Simulation summary

- α-alumina in R-3c, Ti_Al: r2SCAN with HSE06 band edges unpaired-electron count n_unp at a net charge of +1 0.00, unpaired-electron count n_unp at a net charge of 0 1, unpaired-electron count n_unp at a net charge of -1 2
- ottemannite Sn2S3 in Pnma: HSEsol lattice parameter a 8.894 Å, unit-cell edge length b 3.733 Å, lattice parameter c 14.020 Å; vs expt.: a = 8.878, b = 3.751, c = 14.02 Å (diffraction, on the paper's own axes)
- ZnCd2O3 in Imm2, O_i: r2SCAN with HSE06 band edges unpaired-electron count n_unp at a net charge of +1 1, unpaired-electron count n_unp at a net charge of 0 0.00
- CoF3 in I4/mcm: HSE06 calculated bandgap 4.16 eV
- AlZnPdBa in R3m: r²SCAN ρλ product along the least favorable axis 45.9 ×10⁻¹⁶ Ω m²
- Ga0.938Cu0.062N in P6_3mc, random solid solution: r²SCAN mean magnitude of ms(Cu) inside atomic spheres 0.75 μ_B, mean magnitude of ms(N) inside atomic spheres 0.06 μ_B
- Al5PBi2Sb2 in I-4m2: MACE-MPA-0 (machine-learned potential) (remark: without LO-TO splitting) highest Γ-point phonon frequency 336 cm-1
- CsAgTe3 in C2/c: r²SCAN ρ 5.24 g/cm^3, energy above the convex hull of competing phases 28 meV atom⁻¹, crystal binding energy relative to isolated atoms 2.56 eV/atom
- Ca2FeIr4Si3 in P-4m2: r2SCAN with spin–orbit coupling magnetocrystalline anisotropy K 2.59 MJ/m³, MCA energy 2.7 meV per magnetic atom
- V3B2 in P4/mbm: r²SCAN orientation-averaged linear expansion coefficient α(300 K) 5.3 ppm/°C, linear thermal expansivity α averaged over the range 300–1000 K 6.8 ppm/°C, fully quasi-harmonic thermal expansion coefficient at 300 K 5.4 ppm/°C, mean Gruneisen coefficient γ(300 K) 1.37, thermal pressure slope αV·KT at 300 K 4.2 MPa/K, zero-point volume expansion 0.68 % of volume
- Ba4PuCl10 in I4/m: r2SCAN+rVV10 energy above the convex hull 29 meV atom⁻¹, crystal binding energy relative to isolated atoms 4.58 eV/atom, ρ 4.08 g/cm^3, E_form (SOC) -2.820 eV/atom
- NbMnLaCaO6 in Pc: r2SCAN+U principal component of the electric field gradient at the niobium site 9.93 ×10²¹ V/m², η of the EFG at Nb 0.20, magnitude of CQ(Nb) 76.8 MHz, highest pure quadrupole resonance frequency of niobium 12.8 MHz
- Zr2AlSi in Amm2: r²SCAN modulus of elasticity in shear 80 GPa, E 200 GPa
- ordered Ti0.5Zr0.5Se2 in P-3m1: rev-vdW-DF2 (remark: without LO-TO splitting) highest Γ-point phonon frequency 279 cm-1
- Pb3MgSr2 in Cm: PBEsol E_form -0.43 eV/atom
- CaMgAu5 in I-4m2: r²SCAN ωp 5.2 eV, root mean square electron velocity on the Fermi surface 0.79 ×10⁶ m/s, electronic density of states N(EF) for both spin directions 0.32 per eV per atom, EPC constant λ 0.39, transport electron-phonon coupling constant 0.39, phonon energy ħω where cumulative λtr(ω) reaches λtr/2 7.4 meV